First-principles data

H1 I1 K2 S1 [P21/m, monoclinic]
functional: r²SCAN+rVV10
number of electrons in occupied 5p states per I atom: 5.7
occupied I 5p band centre relative to the VBM: -1.00 eV

Au1 Cs3 Ge4 [Pmmn, orthorhombic], -1.5% uniaxial strain along [010]
functional: PBEsol
remark: doubtful
directional harmonic mean hole mass ⟨1/mh*⟩⁻¹: 0.411 m_e

Ca1 Cu1 La1 [Cmcm, orthorhombic]
functional: r²SCAN
hyperbolic window width: 0.00 eV
average interband contribution to Im(ε) in the 800–2500 nm range: 37

4H-SiC(0001) covered by FeNi
functional: r²SCAN with HSE06 band edges
remark: this method failed its lab check
n-type SBH: 1.44 eV
p-type SBH: 1.70 eV

Cd1 Hg3 S4 [P-43m, cubic]
functional: rSCAN
mean atomic volume: 25.9 Å^3/atom

anhydrite (CaSO4)
functional: r²SCAN
wavenumber shift per unit pressure of the highest-lying mode: 5.8 cm-1/GPa
Grüneisen parameter of the highest-frequency mode: 0.34
minimum of −∂ln ωi/∂ln V over modes with ωi ≥ 50 cm-1: -2.3
K0: 68 GPa
measured: bulk modulus = 54.9 GPa (295 K, Voigt-Reuss-Hill average of measured elastic constants)

As2 Hf1 K2 O8 [P-3, trigonal]
functional: r²SCAN
mean atomic volume: 17.1 Å^3/atom

Pd4 Pt5 Rh1 [P4/mmm, tetragonal]
functional: r²SCAN
logarithmic volume derivative of the magnetic moment: 6.29
bulk modulus: 224 GPa

MnCoP2 [P4/mmm], at 6 GPa
functional: PBEsol
bulk modulus B: 262 GPa

Mg3 Pt7 [C2/m, monoclinic]
functional: r²SCAN
optical dielectric constant (real part, 633 nm): -6.7
dielectric loss factor ε″ at 633 nm wavelength: 21

rutile GeO2 [P42/mnm, tetragonal], +1% uniaxial strain along [110]
functional: PBEsol
ε(0): 14.4
measured: unstrained GeO2 (P42/mnm): static permittivity = 14.5 (single crystal, in the basal plane, infrared reflectance)

Ce1 Cs2 Ge3 O9 [P63/m, hexagonal]
functional: r²SCAN
ΔEf: -2.29 eV per atom

Ir1 Mg1 Ni1 [Imma, orthorhombic]
functional: r²SCAN
ΔEf: -0.27 eV per atom

Cl6 Cs2 Li1 Ru1 [P-3m1, trigonal]
functional: r²SCAN+rVV10
basal-plane hole effective mass: 9.9 m_e
mh* along c: 9.2 m_e

Ga7AlAs8 [F-43m], electrons
functional: HSE06+SOC
thermoelectric power (TEP) at room temperature with doping of 1e+18 per cubic centimetre: -173 μV/K
thermoelectric power (TEP) at room temperature with doping of 1e+19 per cubic centimetre: -56 μV/K
thermoelectric power (TEP) at room temperature with doping of 1e+20 per cubic centimetre: -66 μV/K

Ag2 Cd3 Cl8 [R-3m, rhombohedral]
functional: a hybrid's calculation of manganese's light (HSE06 ΔSCF on r²SCAN+U's structure, scaled to measurement)
Eem(Mn²⁺): 1.846 eV

Ca2 Pt3 Si4 Ta1 [P-4m2, tetragonal], neutral vacant Si site (site 2 of 3), 40-atom cell, from the pure elements
functional: PET-OMAD-S (machine-learned potential)
E_form: 1.45 eV

Ge2 Nb1 Sc2 Ti1 [P-4m2, tetragonal]
functional: r²SCAN
shortest Nb–Ge bond length: 2.76 Å
shortest Ti–Ge bond length: 2.76 Å
shortest Sc–Ge bond length: 2.83 Å

Br2 I4 Tc1 Tl2 [C2/m, monoclinic]
functional: r²SCAN+rVV10
energy separation to the next valence band of the same spin: 0.06 eV

(001)-oriented Au4 Mg1 Y1 surface [C2/m, monoclinic], Mg termination above Au and, on the other side, Au termination above Au and Y
functional: r²SCAN
mean surface energy γ: 1.06 J/m2
mean tensile surface stress averaged over in-plane directions: 0.4 N/m

Ag3 Ti1 [P63/mmc, hexagonal], -1% biaxial strain in the (0001) plane
functional: PBEsol
lowest zone-centre optic mode frequency (negative when imaginary): 76.49 cm^-1

O8 P2 W1 [P-3m1, trigonal], nanosheet, 2 layers
functional: rVV10
cleavage energy: 0.83 J/m2

La5 O12 Sn2 [C2/m, monoclinic]
functional: r²SCAN
elastic constant C46: 1.1 GPa

PrNiGa2 [Cmmm]
functional: r²SCAN
volume-normalized absorption cross section of a small nanosphere in water (400–700 nm): 20 μm²/μm³
volume-normalized absorption cross section of a small nanosphere in water (700–1350 nm): 7.0 μm²/μm³

O1 Zn1, vacancy-Na pair (Va(Zn)–Na(Zn))
functional: HSE06
remark: the host may rearrange around Na_Zn–v_Zn(0)
trap level Et − Ev (2-/0): 1.22 eV
trap depth Ec − Et (2-/0): 1.31 eV

O2 Ta1 [I41/a, tetragonal]
functional: r²SCAN
lowest zone-centre optic mode frequency (negative when imaginary): 54.50 cm^-1

Co2 Na7 O6 [C2/c, monoclinic]
functional: revPBE
remark: in its own antiferromagnetic order
net magnetic moment μ: 0.00 μB per atom

Ho1 Li3 Sb2 [P-3m1, trigonal]
functional: r²SCAN
colour parameter L*: 71
a* value: 1
b* (CIELAB color): 4
C* (CIELAB color): 4

Ir1 Pd1 Sr4 [C2/c, monoclinic]
functional: r²SCAN
number of electrons in occupied 5d states per Ir atom: 8.8
band center ε_5d − EF of occupied Ir states: -1.82 eV
number of electrons in occupied 4d states per Pd atom: 9.8
band center ε_4d − EF of occupied Pd states: -2.48 eV

Bi1 Sc2 Se1 [R-3m, rhombohedral]
functional: the Boltzmann equation for a metal (on r²SCAN's electron-phonon coupling, with PBEsol's spin-orbit correction)
electron MFP at room temperature (r²SCAN, incl. SOC correction if any): 3.8 nm
phonon-limited electrical resistivity at room temperature: 48.54 μΩ-cm
300 K resistivity of 8-nm-wide square nanowires from r2SCAN, corrected for spin-orbit interaction where applicable: 60.4 μΩ-cm
electron Drude lifetime τD at room temperature from r2SCAN, with spin–orbit correction if any: 7.9 fs
resistivity anisotropy ρ_max/ρ_min (r2SCAN, with any spin-orbit correction): 1.66
lowest principal value of ρe-ph at room temperature from r2SCAN with any correction for spin-orbit interaction: 42.13 μΩ-cm

Ba4 Cu1 In1 S6 [P21/c, monoclinic]
functional: r²SCAN+rVV10
elastic constant C44: 26.4 GPa
elastic constant C55: 23.6 GPa
elastic constant C66: 30.0 GPa
elastic constant C15: 4.4 GPa
elastic constant C25: 1.9 GPa
elastic constant C35: 3.4 GPa

O3 Sn5 Ti1 [P21, monoclinic]
functional: Meep, on r²SCAN
wire-grid polarisation extinction ratio for 365 nm light: 35.5 dB
WGP transmittance at 365 nm: 64 %